r2SCAN predicts that CuCo<sub>2</sub>Se<sub>4</sub> [C2/m, No. 12] has an unscreened Drude plasma energy of 2.90 eV, a lowest principal unscreened plasma frequency of 2.19 eV, a lowest plasmon excitation energy of 21.13 eV, an α<sub>s</sub> (opaque sample) of 48 %, a T<sub>lum</sub> (film thickness 10 nm) of 24 % and a hyperbolic spectral bandwidth Δ(ħω) of 0.00 eV. r²SCAN+U+rVV10 predicts that Tl3In3CrBr8 [C2/m] has a formation enthalpy of -0.80 eV per atom. r2SCAN predicts that Ir<sub>2</sub>ZnAl [Fm-3m, No. 225] has an elastic shear modulus of 124 GPa, a Young's modulus (Y) of 319 GPa, a negative ratio of transverse to axial strain of 0.28, a D<sub>calc</sub> of 14.7 g/cm3, a K of 245 GPa and a universal anisotropy of 0.07. r²SCAN+rVV10 predicts that NiSc<sub>6</sub>Br<sub>10</sub> [P-1, No. 2] has a m<sub>h</sub>* (12° from b) of 1.2 m₀, a hole effective mass at 21° from the normal to the bc plane of 3.2 m₀ and a hole eff. mass (5° from ab-plane normal) of 12 m₀. r²SCAN+rVV10 with HSE06 band edges gives a vanadium substitutional on copper in La<sub>3</sub>Cu<sub>3</sub>Bi<sub>4</sub> [I-43d, No. 220] (remark: further charges may be stable) a charge-state transition level (0/-1) referenced to the VBM of 0.17 eV and a charge-state transition level (0/-1) under the CBM of 0.37 eV. r2SCAN gives La<sub>2</sub>Rh<sub>2</sub>Sn [Immm, No. 71] a PDOS(E<sub>F</sub>) of lanthanum 5d orbitals per eV per atom of La of 0.63, a PDOS(E<sub>F</sub>) of lanthanum 4f orbitals per eV per atom of La of 0.10, a PDOS(E<sub>F</sub>) of rhodium 4d orbitals per eV per atom of Rh of 0.65, a PDOS(E<sub>F</sub>) of tin 5s orbitals per eV per atom of Sn of 0.050 and a PDOS(E<sub>F</sub>) of tin 5p orbitals per eV per atom of Sn of 0.91. r2SCAN gives ScZrAu<sub>2</sub>Ga<sub>2</sub> [P-6m2, No. 187] a worst-axis resistivity scaling figure of merit ρ<sub>0</sub> × λ of 22.9 ×10⁻¹⁶ Ω m². r²SCAN+U predicts that Ca<sub>2</sub>FeNbO<sub>6</sub> [P2<sub>1</sub>/c, No. 14] has a calculated direct gap E<sub>g</sub>^dir of 2.61 eV. r2SCAN predicts that MnNiSb6 [C2/m] has a nearest-neighbour Ni–Sb distance of 2.57 Å and a nearest-neighbour Mn–Sb distance of 2.67 Å. r2SCAN predicts that Ta<sub>2</sub>NbPt<sub>8</sub> [C2/m, No. 12] has a ħω_p of 2.56 eV, an rms band velocity at the Fermi level of 3.22 ×10⁵ m/s, a λ × ρ<sub>0</sub> of 26.6 ×10⁻¹⁶ Ω m², a minimum plasma frequency of 2.13 eV, a maximum plasma frequency of 3.23 eV and a ρ × λ (best axis) of 16.9 ×10⁻¹⁶ Ω m². r2SCAN predicts that Ca<sub>2</sub>YCu<sub>4</sub>Ge<sub>4</sub> [Immm, No. 71] has a V<sub>zz</sub>(Cu) of -1.81 ×10²¹ V/m², a Cu quadrupolar asymmetry parameter η<sub>Q</sub> of 0.75, a Cu quadrupolar coupling constant C<sub>Q</sub> (absolute value) of 9.63 MHz and a highest ν<sub>NQR</sub>(Cu) of 5.25 MHz. r2SCAN gives ScC [Pnma, No. 62] an rms group velocity of electrons at the Fermi energy of 2.49 10⁵ m/s, an unscreened plasma frequency along a of 1.76 eV, a plasma energy along the b direction of 2.29 eV and a Drude plasma frequency for E ∥ c of 1.43 eV. HSE06 gives Sn(NH<sub>3</sub>)BrCl [Cm, No. 8] a calculated bandgap of 3.48 eV. r2SCAN gives LiInGe<sub>2</sub>O<sub>6</sub> [C2/c, No. 15] a ⟨V<sub>Bader</sub>⟩(Li) of 3.5 Å^3, a ⟨V<sub>Bader</sub>⟩(In) of 11.6 Å^3, a ⟨V<sub>Bader</sub>⟩(Ge) of 7.7 Å^3 and a ⟨V<sub>Bader</sub>⟩(O) of 15.1 Å^3. r2SCAN gives La<sub>2</sub>Au<sub>4</sub>InSi<sub>3</sub> [P-4m2, No. 115] an In quadrupolar coupling constant C<sub>Q</sub> (absolute value) of 237 MHz and a highest ν<sub>NQR</sub>(In) of 39.5 MHz. r2SCAN gives Ba2Ag3InGa4 [P-4m2] a volume-normalized absorption cross section of a small nanosphere in water (400–700 nm) of 23 μm²/μm³ and a volume-normalized absorption cross section of a small nanosphere in water (700–1350 nm) of 5.5 μm²/μm³. r2SCAN predicts that Nb<sub>2</sub>Cr<sub>4</sub>Si<sub>5</sub> [Ibam, No. 72] has a worst-axis resistivity scaling figure of merit ρ<sub>0</sub> × λ of 59.0 ×10⁻¹⁶ Ω m². r2SCAN predicts that Zr<sub>3</sub>Mo<sub>4</sub> [I4/mmm, No. 139] has a color coordinate L* of 82, a CIELAB a* of 0.00, a b* value of 2 and a chroma (C*<sub>ab</sub>) of 2. r²SCAN+rVV10 gives C<sub>24</sub>H<sub>32</sub>O<sub>5</sub> [P1, No. 1] a ⟨V<sub>Bader</sub>⟩(C) of 9.4 Å^3, a ⟨V<sub>Bader</sub>⟩(H) of 6.6 Å^3 and a ⟨V<sub>Bader</sub>⟩(O) of 15.0 Å^3. r2SCAN predicts that Sr<sub>2</sub>RuTaO<sub>6</sub> [Fm-3m, No. 225] has a magnitude of the spin contribution to the ruthenium magnetic moment in the presence of SOC of 0.60 μ_B and a total spin magnetization with SOC of 0.99 μB per formula unit. r²SCAN+U shifted to the HSE06 gap gives BiNiNpO6 [P-31c] a calculated absorption threshold measured from the band-gap energy of 0.08 eV, a direct absorption onset at α = 10 μm⁻¹ of 2.89 eV, a direct absorption coefficient at 589 nm of 1.7 per μm and an ideal solar cell efficiency η (thickness L = 0.5 μm, direct absorption) of 20.4 %. r2SCAN gives CaZnF4 [I41/a] an elastic tensor component C<sub>16</sub> of 14.6 GPa. PBEsol gives Y<sub>2</sub>Se<sub>3</sub> [P-3m1, No. 164] a minimum optical phonon frequency ω<sub>min</sub> at the Γ point (imaginary modes negative) of 76.81 cm^-1. r2SCAN gives CaAg2S2 [P-3m1] an electron effective mass in the ab plane of 0.24 m₀ and an effective electron mass in the c direction of 0.19 m₀. r2SCAN predicts that Tm<sub>3</sub>Pt<sub>4</sub> [R-3, No. 148] has an ε″ (interband, 3 eV) of 13 and an ε″ (interband, 5 eV) of 7.4. r²SCAN+rVV10 predicts that RaPa2S6 [P-31m] has a convex hull distance ΔE<sub>hull</sub> of 0.0 meV per atom, a crystal binding energy relative to isolated atoms of 5.69 eV per atom, a D<sub>calc</sub> of 5.25 g/cm3 and a spin-orbit-corrected formation energy per atom of -1.947 eV per atom. Experimentally, SiC (moissanite (hexagonal), P63mc) has a density of 3.2 g/cm³. r2SCAN predicts that SiC [P-6m2, No. 187] has a D<sub>calc</sub> of 3.710 g/cm3, an average nearest-neighbor distance ⟨d<sub>NN</sub>⟩ of 2.082 Å, a unit-cell edge length a of 2.850 Å, a c of 2.552 Å and a shortest Si–X distance (X any atom) of 2.082 Å. Experimentally, MoGe2 (Pnma) has a volume of 15.65 Å³/atom (diffraction). r2SCAN predicts that MoGe<sub>2</sub> [P6<sub>2</sub>22, No. 180] has a volume per atom of 15.0 A^3/atom. r²SCAN with spin–orbit coupling predicts that Cs<sub>2</sub>KGdAt<sub>6</sub> [Fm-3m, No. 225] has a spin-only magnetisation of 0.15 T. PET-OMat-S (machine-learned potential) predicts that Ti3C2As [P63/mmc] has a bulk modulus B<sub>0</sub> of 187 GPa. r2SCAN gives the RbH<sub>2</sub>PO<sub>2</sub>(100) surface [Pnma, No. 62] (outermost layer H, subsurface RbPO<sub>2</sub>) a Δz of surface H (positive away from the slab center) of -0.05 Å. r²SCAN+U predicts that LaY<sub>3</sub>Ti<sub>4</sub>O<sub>12</sub> [Pm, No. 6] has a net spin moment of 0.20 Bohr magnetons per atom.